Simulation summary

MgCdS2 in P3m1 by HSE06 => calculated energy gap 3.0 eV
Hg2SiTe4 in I-4 by HSE06 => calculated energy gap 1.3 eV
cubic perovskite barium zirconate, initial space group Amm2 by PBE => calculated energy gap 3.1 eV [observed: band gap = 5.0 eV (perovskite, powder, optical spectroscopy)]
hexagonal CuTaSe2 in P63mc, No. 186 by HSE06 => calculated energy gap 0.3 eV
PbSbO2Br in Cmcm by r2SCANh => calculated energy gap 2.9 eV [observed: PbSbO2Br (alloy, I4/mmm): band gap = 2.67 eV (UV/Vis diffuse reflectance)]
orthorhombic BaYAgTe3 in Cmcm, No. 63 by HSE06 => calculated energy gap 1.4 eV
LiSr2CoH6 in Fm-3m by HSE06 => calculated energy gap 2.2 eV
shortite Na2Ca2(CO3)3 by r2SCAN => calculated energy gap 5.4 eV [observed: optical gap = 6.05 eV (powder, UV cutoff edge in diffuse reflectance)]
tetragonal LaFeNi8Ga4 in I4/mcm, No. 140 by r2SCAN => calculated energy gap 0.0 eV
tetragonal ZnCu2SnO4 in P4mm, No. 99 by r2SCAN => calculated energy gap 0.0 eV
CuAl3 in P-3m1, (10-10) surface, 4.8 Å film by WC => calculated energy gap 0.0 eV
B2 TiRu, P = 1.5 GPa by PBE => calculated energy gap 0.0 eV [observed: TiRu (B2, Pm-3m) at ambient pressure: band gap = 0 eV (a metal, no gap)]
tetragonal Pd4O3Cl2 in I-4m2, No. 119 by HSE06 => calculated energy gap 1.4 eV
rock-salt SrTe in Fm-3m by an optimally tuned hybrid with spin-orbit coupling => calculated energy gap 2.8 eV [observed: smallest direct gap = 3.6 eV (optical spectroscopy)]
orthorhombic Tl2Hg3S4 in Ibam, No. 72 by HSE06 => calculated energy gap 1.5 eV [observed: Tl2Hg3S4 (C2/c): optical gap = 2.05 eV (at an unstated temperature)]
tetragonal KInSe2 in I4/mcm, No. 140 by SCAN => calculated energy gap 2.2 eV [observed: KInSe2 (C2/c): band gap = 2.71 eV (film, UV/visible spectroscopy)]
Cu2SnTe3 in Imm2 by r2SCAN+rVV10 => calculated energy gap 0.0 eV
tetragonal NaAlSi in P4/nmm, No. 129, ε_biax = +2% in the (001) plane by PBEsol => calculated energy gap 0.0 eV [observed: unstrained NaAlSi (P4/nmm): band gap = 0 eV (a metal, no gap)]
tetragonal Si2GeSn in P-4m2, No. 115, biaxially strained by -1.5% in the (001) plane, cell otherwise fixed by B3PW91 => calculated energy gap 1.3 eV
ZnTiWO6 in R3 by HSE06 => calculated energy gap 4.0 eV
monoclinic CaPt2B2 in C2/m, No. 12 by PBEsol => calculated energy gap 0.0 eV
monoclinic Ge5Si3 in Cm, No. 8, -1% axial strain in the [010] direction by GFN1-xTB (tight binding) => calculated energy gap 0.0 eV
rhombohedral ScBr3 (scandium bromide) in R-3, No. 148 by HSE06 => calculated energy gap 4.2 eV [observed: optical gap = 3.5 eV (p to d band edge, approximate, optical absorption)]
CdPt(BO3)2 in R-3, start: r²SCAN by GW (G0W0@r2SCAN) => calculated energy gap 4.5 eV
rhombohedral Al2PSb in R3m, No. 160, (11-20) surface plane, t_film = 10.3 Å by PBEsol => calculated energy gap 0.3 eV
GeSe, sheet, -1% biaxial strain in its plane by HSE06 => calculated energy gap 3.0 eV
NaPO3 in P21/c by HSE06 => calculated energy gap 7.3 eV
cubic KBH4 (potassium borohydride) in F-43m, No. 216 by HSE06 => calculated energy gap 7.5 eV
CaRu2P2 in I4/mmm by r2SCAN => calculated energy gap 0.0 eV
CaMgAg6 in P4/mmm by r2SCAN => calculated energy gap 0.0 eV
Tl4AgTe2I in I4/mcm by r2SCAN+rVV10 => calculated energy gap 0.1 eV
cubic NbNiSi in F-43m, No. 216 by optB88-vdW => calculated energy gap 0.0 eV